Calculated properties

According to AM05, the neutral Zr self-interstitial (Zr_i) in GeO8TiZr2 (No. 82) (24-atom host supercell) has a total spin magnetic moment of the cell of 0.000 μB.
At the r²SCAN level, Na3ErV2O8 (P21/c) (remark: has imaginary modes) shows an optical permittivity ε_opt of 3.24, a refraction index of 1.80, a birefringence δ of 0.051, a reflectance in the transparent region below the gap of 0.082, an electronic polarizability of 19.3 Å³ per formula unit and a highest polar longitudinal optical phonon frequency of 969 cm^-1.
At the r2SCAN+SOC level, β-N2SZr2 (remark: The undoped crystal's own electrons and holes change the coefficient by 10 μV/K or more up to 10¹⁸ per cm³ at 900 K, and the second set's often at heavier doping and lower temperature too. Those values hang on the gap, and on giving electrons and holes the same relaxation time. r2SCAN usually makes a gap too narrow. HSE06 gives these bands a gap of 1.43 eV) shows an intrinsic S at T = 600 K (DOS scattering model) of 153 μV/K.
At the r2SCAN+rVV10 level, a neutral Ca monovacancy (V_Ca) in half-Heusler AuBiCa (in the calcium-rich limit) shows an unrelaxed defect formation energy of 3.05 eV.
According to GGA-PBEsol, MgSe5Te2Zn6 (No. 160) has a formation energy from the elements of -0.62 eV atom⁻¹.
At the r2SCAN+rVV10 with HSE06 band edges level, Pm on Cd's site in MgCdTe2 (R3m) (remark: further charges may be stable; 4f levels left out) shows a (-/+) CTL above the VBM of 2.15 eV and a (-/+) CTL below the CBM of 0.07 eV.
At the r2SCAN+rVV10 level, Cr2Ta2O11 (R-3m) shows an effective mass of electrons of 1.50 m₀.
At the r²SCAN level, Ba2PtO4 (I4/mmm) shows a formation energy from the elements of -2.02 eV atom⁻¹.
At the r2SCAN+rVV10 level, PtTe2 (No. 63) shows an average volume of platinum atoms by Bader partitioning of 21.7 Å3 and an average volume of tellurium atoms by Bader partitioning of 26.3 Å3.
At the r²SCAN level, Cu2Sc (No. 139) (remark: metallic, and in good metals electrons carry most of the heat) shows an electronic contribution to the thermal conductivity at 300 K (Wiedemann–Franz law) of 58 W/mK, a ratio of bulk to shear moduli (K/G) of 2.44, a longitudinal wave velocity of 5.21 km s⁻¹, a transverse elastic wave velocity vt of 2.68 km s⁻¹, a Debye velocity of 3.00 km s⁻¹, a Debye characteristic temperature of 364 K and a minimum phonon thermal conductivity of 0.97 W/mK.
At the r2SCAN+SOC level, conduction-band electrons in AgGa5S4Se4 (No. 111) (remark: The undoped crystal's own electrons and holes change the coefficient by 10 μV/K or more up to 10¹⁸ per cm³ at 900 K, and the second set's often at heavier doping and lower temperature too. Those values hang on the gap, and on giving electrons and holes the same relaxation time. r2SCAN usually makes a gap too narrow. HSE06 gives these bands a gap of 1.49 eV) shows a thermopower S with 1e+18 carriers/cm³ at 300 K of -297 μV/K, a thermopower S with 1e+19 carriers/cm³ at 300 K of -124 μV/K and a thermopower S with 1e+20 carriers/cm³ at 300 K of -54 μV/K.
In experiments on CrSi2 (P6222), the volume is 12.02 Å³/atom (diffraction). At the PET-OMAD-S (machine-learned potential) level, C40 CrSi2 shows a volume per atom of 11.6 Å3/atom.
According to HSE, V vacancy in BaV8O21 (P-1) (site 2i at 0.46 0.18 0.08) has a (-/+) CTL above the VBM of 0.84 eV and a (-/+) CTL below the CBM of 1.58 eV.
At the r²SCAN level, EuHNiP (No. 129) shows a minimum Ni–P interatomic distance of 2.25 Å and a minimum Eu–H interatomic distance of 2.36 Å.
According to HSE06+SOC, AgAuBaSiTe4 (No. 5) has an intrinsic carrier concentration at 300 K of 2.2e+15 per cm³, an intrinsic carrier concentration at 600 K of 3.9e+17 per cm³ and an intrinsic carrier concentration at 900 K of 2.8e+18 per cm³.
At the r2SCAN+U level, FrLiMoO4 (No. 216) shows a number of electrons in occupied 4d states per Mo atom of 3.4, a molybdenum 4d band centre (filled states only, valence band top at zero) of -3.06 eV, a number of electrons in occupied 2p states per O atom of 4.9 and an oxygen 2p band centre (filled states only, valence band top at zero) of -1.42 eV.
At the r²SCAN level, a single Ga ↔ Pt site swap in Ga9Ho3Pt2 (No. 71) (charge: 0) shows a formation energy of a pair of neighbouring anti-site defects of 0.01 eV.
At the r²SCAN level, K4EuSi3O9 (Ama2) shows a magnetization M of 0.41 μB/atom.
According to r²SCAN, Hg5SSe4 (No. 160) has a bulk modulus of 51 GPa.
According to r2SCAN+rVV10, C13H9CoN5O5 (No. 15) has a ratio of bulk to shear moduli (K/G) of 2.32, a longitudinal wave velocity of 5.16 km s⁻¹, a transverse elastic wave velocity vt of 2.70 km s⁻¹, a Debye velocity of 3.02 km s⁻¹, a Debye characteristic temperature of 427 K and a minimum phonon thermal conductivity of 1.3 W/mK.
At the r²SCAN level, CrP (No. 194) shows a main component Vzz of the EFG tensor at Cr of -3.72 ×10²¹ V/m², an asymmetry parameter of the electric field gradient at Cr of 0.60, an absolute value of eQV_zz/h at the chromium nucleus of 13.5 MHz, a frequency of the uppermost Cr NQR line of 7.14 MHz, a main component Vzz of the EFG tensor at P of 0.34 ×10²¹ V/m² and an asymmetry parameter of the electric field gradient at P of 0.86.
According to HSE06+SOC, conduction-band electrons in InNaSe2 (No. 166) has a thermopower S with 1e+18 carriers/cm³ at 900 K of -610 μV/K, a thermopower S with 1e+19 carriers/cm³ at 900 K of -413 μV/K, a thermopower S with 1e+20 carriers/cm³ at 900 K of -223 μV/K and a thermopower S with 1e+21 carriers/cm³ at 900 K of -77 μV/K.
At the r²SCAN level, Ag4LaMgZn2 (No. 166) shows a bandwidth of hyperbolic dispersion of 0.00 eV and a mean ε2 over 800–2500 nm (interband only, no Drude term) of 48.
According to r2SCAN+D3(BJ), ZrSn3SSe7 (P3m1) (remark: without LO-TO splitting) has a maximum zone-center phonon frequency (no LO-TO splitting) of 318 cm^-1.